| Formula | Symmetry | Method | Result | expt. |
|---|---|---|---|---|
| UCoGe | P63/mmc | r2SCAN | magnetization M 0.34 μB per atom | UCoGe (orthorhombic TiNiSi-type, Pnma): saturation moment per atom = 0.02333 μB (2 K, magnetization) |
| ordered PbS0.125Se0.75Te0.125 | Cmmm | PET-OMAD-S (machine-learned potential) | volume 28.7 Å³/atom | - |
| ScPdSi2 | Cmcm | r2SCAN | resistivity–mean free path product along the worst axis 38.6 ×10⁻¹⁶ Ω m² | - |
| MgSO3·5H2O | P1 | r2SCAN+rVV10 | rigidity modulus 17 GPa; Young's modulus (Y) 45 GPa | - |
| ordered PdIn0.5Al0.5 | Fm-3m | r2SCAN | volume 15.9 Å³/atom | - |
| Tl3F4 | R-3m | r2SCAN shifted to the HSE06 gap | direct absorption onset at α = 1 μm⁻¹ 3.87 eV; computed absorption onset energy minus bandgap 0.07 eV; direct absorption onset at α = 10 μm⁻¹ 4.00 eV; direct contribution to the absorption coefficient at 589 nm 0.00 per μm; ideal PCE at 0.5 μm absorber thickness (direct transitions only) 0.1 % | - |
| C4H12BKO12Sr | P1 | r2SCAN+rVV10 | conduction-band effective mass 18° off the bc-plane normal 2.4 mₑ; electron effective mass at 9° from the b axis 6.2 mₑ; electron effective mass at 3° from the normal to the ab plane 29 mₑ | - |
| Zr2MgAl | Pmmm | r2SCAN | formation energy per atom -0.22 eV atom⁻¹ | - |